Simulation summary

Na<sub>2</sub>BaMo<sub>2</sub>O<sub>8</sub> in C2/c by DFT-r2SCAN -> B<sub>0</sub> 20 GPa
stannite-type Ag<sub>2</sub>ZnSnS<sub>4</sub>, v<sub>Ag</sub> by DD-RSH-CAM (remark: further charges may be stable) -> (1+/1-) charge transition level above the VBM 0.40 eV, (1+/1-) charge transition level below the CBM 1.38 eV
Mg<sub>2</sub>RuGa<sub>6</sub> in P-3m1 by DFT-r2SCAN -> heat of formation -0.18 eV per atom
Ti5MoGa2 in P-4m2 by DFT-r2SCAN -> plasma frequency ω<sub>p</sub> 3.21 eV, rms Fermi velocity ⟨v_F²⟩^(1/2) 2.59 ×10⁵ m/s, ρλ 13.1 ×10⁻¹⁶ Ω m², ħω_p,min 2.97 eV, plasma frequency along the direction where it is highest 3.33 eV, ρλ product along the best axis 12.5 ×10⁻¹⁶ Ω m²
RbZn<sub>2</sub>(BO<sub>3</sub>)Cl<sub>2</sub> in R32 by DFT-HSE06 -> calculated smallest valence-to-conduction band separation at the same k-point 5.93 eV, calculated E<sub>g</sub> (with SOC) 5.54 eV, density ρ 2.90 g/cm³, energy relative to competing phases -30 meV atom⁻¹; vs measured: optical gap = 6.25 eV (UV absorption edge)
ordered RbYTe<sub>1.5</sub>Se<sub>0.5</sub> in P3m1 by r2SCAN+rVV10 -> EFG V<sub>zz</sub> (Se) -2.57 ×10²¹ V/m², Se-site field-gradient asymmetry parameter 0.00
Cs4BaI6 in R-3c by DFT-HSE06 -> calculated smallest valence-to-conduction band separation at the same k-point 4.83 eV
Ca<sub>4</sub>Ru<sub>2</sub>O<sub>9</sub> in P2<sub>1</sub>/c by DFT-r2SCAN -> shear modulus 71.0 GPa, E-modulus 183 GPa, lateral contraction ratio ν 0.29, density ρ 4.59 g/cm³, modulus of hydrostatic compression 144 GPa, universal anisotropy index A^U 0.24